Calculated properties

VTa2N3 (space group P-6m2) (using the Ta2NbN3 cell parameters) was studied in LDA, where its density of states N(E) averaged over approximately E_F ± 0.2 eV equals 0.086 states/eV per atom.
rock-salt cadmium selenide was studied in PBE (remark: doubtful), where its density of states N(E) averaged over approximately E_F ± 0.2 eV equals 0.179 states/eV per atom.
InGaNAs (space group R3m) (+1.5% shear strain between [0001] and [1-100]) was studied in LAK (remark: doubtful: the k-mesh, or the interpolation on it, may be too coarse), where its density of states N(E) averaged over approximately E_F ± 0.2 eV equals 0.069 states/eV per atom.
Within LDA, AlMoTiC (space group P63mc) is found to have a density of states N(E) averaged over approximately E_F ± 0.2 eV of 0.428 states/eV per atom.
B2 AgMg (pressurized to 10 GPa) was studied in r2SCAN, where its density of states N(E) averaged over approximately E_F ± 0.2 eV equals 0.247 states/eV per atom and its average Fermi velocity equals 13.51 10⁵ m/s.
HfTaCN (space group P4/mmm) was studied in r2SCAN, where its density of states N(E) averaged over approximately E_F ± 0.2 eV equals 0.311 states/eV per atom, its average Fermi velocity equals 9.241 10⁵ m/s, its ħω_p (directional average) equals 8.082 eV, its ab-plane unscreened plasma frequency equals 8.085 eV, its intraband plasma energy for polarisation parallel to the c axis equals 8.075 eV and its bulk resistivity × MFP, directional mean equals 7.309 10⁻¹⁶ Ω m².
SnAgPd2 (space group P-6m2) (using the Au2AgSn cell parameters) was studied in vdW-DF-cx, where its density of states N(E) averaged over approximately E_F ± 0.2 eV equals 0.371 states/eV per atom and its average Fermi velocity equals 6.573 10⁵ m/s.
InCu2Au (space group P3m1) was studied in PW91, where its density of states N(E) averaged over approximately E_F ± 0.2 eV equals 0.265 states/eV per atom.
CrB-type nickel monoboride (pressurized to 3 GPa) was studied in LDA (VWN), where its density of states N(E) averaged over approximately E_F ± 0.2 eV equals 0.278 states/eV per atom and its average Fermi velocity equals 4.839 10⁵ m/s.
Heusler TiCu2In (space group Fm-3m) was studied in WC, where its density of states N(E) averaged over approximately E_F ± 0.2 eV equals 0.473 states/eV per atom and its average Fermi velocity equals 4.538 10⁵ m/s.
Measurements on Re (P63/mmc) find a shear modulus of 179 GPa (polycrystal, 293 K) and a Young's modulus of 463 GPa. fcc rhenium was studied in r2SCAN, where its density of states N(E) averaged over approximately E_F ± 0.2 eV equals 0.783 states/eV per atom, its average Fermi velocity equals 7.759 10⁵ m/s, its VRH shear modulus G equals 199.2 GPa, its Young's modulus E in the Hill approximation equals 510.6 GPa, its elastic stiffness constant C11 equals 589.5 GPa and its elastic stiffness constant C12 equals 288.9 GPa.
rock-salt ScAs (space group Fm-3m) (at 8 GPa) was studied in PW91, where its density of states N(E) averaged over approximately E_F ± 0.2 eV equals 0.129 states/eV per atom.
Within WC, D022 titanium trialuminide (space group I4/mmm) is found to have a density of states N(E) averaged over approximately E_F ± 0.2 eV of 0.436 states/eV per atom and an average Fermi velocity of 4.643 10⁵ m/s.
Within PBEsol, half-Heusler CuMgSb is found to have a density of states N(E) averaged over approximately E_F ± 0.2 eV of 0.146 states/eV per atom, a VRH shear modulus G of 40.47 GPa, a Young's modulus E in the Hill approximation of 102.9 GPa, an elastic stiffness constant C11 of 116.5 GPa, an elastic stiffness constant C12 of 54.03 GPa and an elastic stiffness constant C44 of 48.13 GPa.
Within PBE+rVV10L, sudburyite (palladium antimonide) (space group P63/mmc) ((0001)-plane biaxial strain: +2%) is found to have a density of states N(E) averaged over approximately E_F ± 0.2 eV of 0.507 states/eV per atom, an average Fermi velocity of 7.480 10⁵ m/s, an elastic strain energy of 8.217 meV/atom and a half-trace of the in-plane stress tensor (compression negative) of 3.006 GPa.
MoTiN (space group P3m1) was studied in LDA, where its density of states N(E) averaged over approximately E_F ± 0.2 eV equals 0.403 states/eV per atom and its average Fermi velocity equals 4.930 10⁵ m/s.
Li3In2 (space group R-3m) was studied in PBEsol, where its density of states N(E) averaged over approximately E_F ± 0.2 eV equals 0.208 states/eV per atom, its VRH shear modulus G equals 24.11 GPa, its Young's modulus E in the Hill approximation equals 58.61 GPa, its elastic stiffness constant C11 equals 84.42 GPa, its elastic stiffness constant C12 equals 15.94 GPa and its elastic stiffness constant C13 equals 6.57 GPa.
Within AM05, ScCu (space group Pm-3m) (on the lattice of YCu) is found to have a density of states N(E) averaged over approximately E_F ± 0.2 eV of 0.804 states/eV per atom and an average Fermi velocity of 4.341 10⁵ m/s.
Within PBE, MoSi2-type CuHf2 is found to have a density of states N(E) averaged over approximately E_F ± 0.2 eV of 0.512 states/eV per atom and an average Fermi velocity of 3.889 10⁵ m/s.
Within SCAN, BiBa2 (space group I4/mmm) is found to have a density of states N(E) averaged over approximately E_F ± 0.2 eV of 0.497 states/eV per atom.
titanium diantimonide (space group I4/mcm) (biaxially strained by +1.5% in the (001) plane, cell otherwise fixed) was studied in WC (remark: doubtful), where its density of states N(E) averaged over approximately E_F ± 0.2 eV equals 0.290 states/eV per atom.
Ti2HfN3 (space group I4/mmm) was studied in r2SCAN, where its density of states N(E) averaged over approximately E_F ± 0.2 eV equals 0.358 states/eV per atom, its VRH shear modulus G equals 180.7 GPa, its Young's modulus E in the Hill approximation equals 445.5 GPa, its elastic stiffness constant C11 equals 538.9 GPa, its elastic stiffness constant C12 equals 202.8 GPa and its elastic stiffness constant C13 equals 120.8 GPa.
Within PBE, AlB2-type scandium diboride ((10-10)-plane biaxial strain: +1.6%) is found to have a density of states N(E) averaged over approximately E_F ± 0.2 eV of 0.321 states/eV per atom, an average Fermi velocity of 5.867 10⁵ m/s, an elastic strain energy of 7.649 meV/atom and a half-trace of the in-plane stress tensor (compression negative) of 7.272 GPa.
Within r2SCAN, RuCuAgTi (space group P4mm) (using the TiAgCuAl cell parameters) is found to have a density of states N(E) averaged over approximately E_F ± 0.2 eV of 0.689 states/eV per atom and an average Fermi velocity of 3.590 10⁵ m/s.
Within r²SCAN+rVV10, HfTaSe4 (space group P2/m) is found to have a density of states N(E) averaged over approximately E_F ± 0.2 eV of 0.334 states/eV per atom.
Within LDA, WTiN (space group P3m1) is found to have a density of states N(E) averaged over approximately E_F ± 0.2 eV of 0.401 states/eV per atom, an average Fermi velocity of 5.432 10⁵ m/s, a ħω_p (directional average) of 5.423 eV, an ab-plane unscreened plasma frequency of 5.286 eV, an intraband plasma energy for polarisation parallel to the c axis of 5.688 eV and a bulk resistivity × MFP, directional mean of 10.11 10⁻¹⁶ Ω m².
D022 Pd3Nb (space group I4/mmm) (shear strain of +1.2% between the [001] and [110] directions) was studied in PBEsol, where its density of states N(E) averaged over approximately E_F ± 0.2 eV equals 0.465 states/eV per atom, its average Fermi velocity equals 4.590 10⁵ m/s, its elastic strain energy equals 0.824 meV/atom and its σ_shear equals 1.475 GPa.
merenskyite (palladium ditelluride) (pressurized to 1 GPa) was studied in PBE, where its density of states N(E) averaged over approximately E_F ± 0.2 eV equals 0.497 states/eV per atom and its average Fermi velocity equals 6.428 10⁵ m/s.
Within WC, C15 Ir2Y is found to have a density of states N(E) averaged over approximately E_F ± 0.2 eV of 0.603 states/eV per atom.
HfTi3N4 (space group Cmmm) was studied in PBEsol, where its density of states N(E) averaged over approximately E_F ± 0.2 eV equals 0.419 states/eV per atom.
Within r2SCAN, Al2Ti4CN (space group P-3m1) is found to have a density of states N(E) averaged over approximately E_F ± 0.2 eV of 0.442 states/eV per atom.
Within rev-vdW-DF2, Nb2ZrC3 (space group P-3m1) is found to have a density of states N(E) averaged over approximately E_F ± 0.2 eV of 0.313 states/eV per atom.